First-principles data

Calculations on normal spinel Fe2ZnO4 with r2SCAN+D4 (remark: in its own antiferromagnetic order) yield a net spin moment of 0.00 μB per atom.
With MVS, we obtain for KOsOCl4 (space group C2/m) (+1.6% uniaxial strain along [010]) (remark: doubtful: the k-mesh, or the interpolation on it, may be too coarse) a net spin moment of 0.15 μB per atom.
Calculations on 4H-NbSe2 with r2SCAN+rVV10 (remark: the magnetic order is undecided) yield a net spin moment of 0.29 μB per atom.
With r2SCAN+rVV10, we obtain for AlSb2S4Br (space group C2/m) a net spin moment of 0.00 μB per atom.
Calculations on Mo2EuGe2N (space group P4/mmm) with r²SCAN yield a net spin moment of 1.07 μB per atom.
Calculations on BaScV2O8 (space group P-3m1) with r²SCAN yield a net spin moment of 0.08 μB per atom.
With r2SCANh, we obtain for V2TiO4 (space group P-1) a net spin moment of 0.00 μB per atom.
Calculations on InAl3P4 (space group P-43m) with r2SCAN+rVV10 yield a net spin moment of 0.00 μB per atom.
Calculations on Mn3SBr7 (space group P3) with r2SCAN+U+rVV10 yield a net spin moment of 1.09 μB per atom.
Calculations on O2Mn2F9 (space group C2/c) with r2SCAN+U+rVV10 yield a net spin moment of 0.00 μB per atom.
With r²SCAN, we obtain for Ni14CrTi (space group P4/mmm) a net spin moment of 0.27 μB per atom.
In experiments on Co0.5Mn0.5B (alloy, Pnma), the saturation moment per atom is 0.4245 μB (VSM). Calculations on CoMnB2 (space group Pmn21) with r²SCAN yield a net spin moment of 0.00 μB per atom.
With r²SCAN, we obtain for MnZn4S5 (space group P3m1) a net spin moment of 0.00 μB per atom.
With r²SCAN, we obtain for CuRhLa (space group Pnma) a net spin moment of 0.00 μB per atom.
Calculations on Nb8LiO10 (space group I41/amd) with r²SCAN yield a net spin moment of 0.00 μB per atom.
Calculations on Zn2Fe3V2 (space group Cmmm) with r²SCAN yield a net spin moment of 0.00 μB per atom.
Calculations on TiFe3CoAu (space group R3m) with r2SCAN+rVV10 (remark: doubtful) yield a net spin moment of 1.32 μB per atom.
With r²SCAN, we obtain for NbCo2Si (space group Cm) a net spin moment of 0.00 μB per atom.
With HSE, we obtain for Rb2NiF5 (space group P4/mmm) (spins alternating (001) planes) a net spin moment of 0.00 μB per atom.
With r2SCANh, we obtain for Ti2ON2 (space group Iba2) a net spin moment of 0.00 μB per atom.
With r2SCAN+rVV10, we obtain for CoCl2O8 (space group R-3) a net spin moment of 0.27 μB per atom.
Calculations on Tl7Gd3 (space group Cmmm) with r²SCAN yield a net spin moment of 0.00 μB per atom.
With r2SCAN+SOC, we obtain for LaCoZn6 (space group P4/mmm) (remark: not the ground state; doubtful) a net spin moment of 0.21 μB per atom.
With r²SCAN, we obtain for Ga2CuSi2 (space group P-3m1) a net spin moment of 0.00 μB per atom.
Calculations on MoDy2O6 (space group C2/c) with HSE (remark: 4f moments left out) yield a net spin moment of 0.00 μB per atom.
Calculations on Re3CN (space group P63mc) with r²SCAN yield a net spin moment of 0.00 μB per atom.
With r²SCAN, we obtain for Al2Au6Cr (space group Fmmm) a net spin moment of 0.00 μB per atom.
Calculations on CsZn4B3O9 (space group P2/c) with r²SCAN yield a net spin moment of 0.00 μB per atom.
Calculations on CuCs2I3Br (space group Immm) with r2SCAN+rVV10 yield a net spin moment of 0.07 μB per atom.
Calculations on MnI3 (space group C2/m) with r2SCAN+U+rVV10 yield a net spin moment of 1.00 μB per atom.
Calculations on In2MgBa8 (space group C2/m) with r²SCAN yield a net spin moment of 0.09 μB per atom.
Calculations on CsCl-type NpTe with r2SCAN+rVV10 yield a net spin moment of 2.46 μB per atom.